1. C$_{6}$H$_{4}$BrNO$_{2}$Pb (#15): hybrid DFT (HSE06) computed band gap 3.74 eV
2. K$_{3}$As (#194): hybrid DFT (HSE06) computed band gap 0.74 eV
3. ordered BaSe$_{0.25}$Te$_{0.75}$ (#65), biaxially strained by -0.8% in the (001) plane: hybrid DFT (HSE06) computed band gap 2.38 eV
4. Ca$_{3}$SiO$_{4}$Br$_{2}$ (#2): hybrid DFT (HSE06) computed band gap 5.75 eV
5. GaGe2Sb (I-42d): r²SCAN+rVV10 computed band gap 0.06 eV
6. ilmenite LiNbO$_{3}$, biaxially strained by -0.5% in the (0001) plane: DD-RSH-CAM computed band gap 6.91 eV [experiment: unstrained LiNbO3 (R3c): band gap 3.88 eV (UV absorption edge)]
7. PrSBr (#14): r²SCAN+rVV10 (remark: 4f levels left out) computed band gap 2.92 eV
8. SrPa$_{2}$N$_{4}$ (#63): hybrid DFT (HSE06) computed band gap 1.84 eV
9. Cs$_{3}$Bi$_{2}$NpS$_{6}$ (#12): r²SCAN+rVV10 computed band gap 1.07 eV
10. (010)-oriented SbAlTe$_{3}$ surface (#11), film 6.1 angstroms in thickness: hybrid DFT (HSE06) computed band gap 1.49 eV
11. rhombohedral LaGaO$_{3}$, +3.6% [1$\bar{1}$00] uniaxial strain: DFT (LDA) computed band gap 3.35 eV [experiment: unstrained LaGaO3 (orthorhombic perovskite, Pnma): band gap 4.4 eV]
12. SrCaU$_{2}$O$_{8}$ (#166): hybrid DFT (HSE06) computed band gap 3.67 eV
13. Mg$_{5}$MnPt$_{6}$ (#71): hybrid DFT (HSE06) (remark: not the ground state) computed band gap 0.00 eV
14. Fr$_{2}$OsCl$_{6}$ (#225): hybrid DFT (HSE06) computed band gap 1.60 eV
15. Ba$_{2}$VS$_{4}$ (#11): r²SCAN+rVV10 computed band gap 0.22 eV
16. VRh (#65), biaxially strained by -1% in the (001) plane: WC computed band gap 0.00 eV
17. ScAl$_{2}$N$_{3}$ (#31): an optimally tuned hybrid computed band gap 4.25 eV
18. AgCu$_{2}$ (#63), strained +1.5% in shear between [100] and [010]: hybrid DFT (HSE06) computed band gap 0.00 eV
19. defect chalcopyrite ZnIn$_{2}$Te$_{4}$: DD-r²SCANH computed band gap 1.92 eV [experiment: band gap 1.4 eV (indirect, photoconductivity)]
20. LiTiRhPb (F-43m): LDA (VWN) computed band gap 0.99 eV
21. Cs$_{2}$HfTe$_{3}$O$_{12}$ (#166): hybrid DFT (HSE06) computed band gap 3.38 eV
22. NbMnRhGa (#216): hybrid DFT (HSE06) computed band gap 0.00 eV
23. SrPuV$_{2}$O$_{8}$ (#119): hybrid DFT (HSE06) computed band gap 3.18 eV
24. LaTiSbO$_{6}$ (#163): hybrid DFT (HSE06) computed band gap 4.82 eV
25. LaS2 (Pma2): hybrid DFT (HSE06) computed band gap 1.13 eV
26. LiCmP$_{4}$O$_{12}$ (#15): DFT (r2SCAN) computed band gap 4.83 eV
27. Ca$_{4}$P$_{2}$HI (#166): hybrid DFT (HSE06) computed band gap 2.32 eV
28. CsAgNpS$_{3}$ (#63): r²SCAN+rVV10 computed band gap 0.91 eV
29. CsNpBr4 (Cmcm): hybrid DFT (HSE06) computed band gap 3.75 eV
30. CdIrF$_{6}$ (#148): DFT (LDA) computed band gap 0.00 eV
31. Cs$_{5}$PtO$_{2}$Se (#123): hybrid DFT (HSE06) computed band gap 1.48 eV
32. Mg$_{2}$SnP$_{2}$Te (#119): hybrid DFT (HSE06) computed band gap 1.51 eV